Calculated properties

When L12 ScPt3 (Pm-3m) is calculated with DFT (PBEsol), the volume is 15.4 Å³/atom. Experiment gives ScPt3 (Pm-3m) a volume of 15.50 Å³/atom (diffraction).
We ran r2SCAN meta-GGA on tetragonal Rb2TlGaTe4 (#121) and found that its magnetic moment is 0.00 μB/atom.
When YMgIr4B4 (F222) (no spin) is calculated with r2SCAN meta-GGA, the formation energy is -0.67 eV/atom.
When TlBS2 (R-3m) is calculated with r²SCAN+rVV10, the magnetic moment is 0.00 μB/atom.
We ran HSE06 hybrid DFT on orthorhombic Cd2PtO4 (#55) and found that its theoretical band gap is 2.03 eV.
We ran r2SCAN meta-GGA on orthorhombic K2CO2(CO3) (#38) and found that its volume is 14.5 Å³/atom.
When MgSiN2 (R3m) (+3% biaxial strain in the (0001) plane) is calculated with GW (G₀W₀@PBE), the theoretical band gap is 2.59 eV. When unstrained MgSiN2 (wurtzite-type superstructure, orthorhombic, Pna21) is measured, the band gap is 5.6 eV (powder, X-ray absorption and emission spectroscopy).
We ran DFT (PBEsol) on the (11-20) surface of GaAl4P3As2 (R3m) (5.9 Å film) and found that its surface electron affinity is 5.16 eV.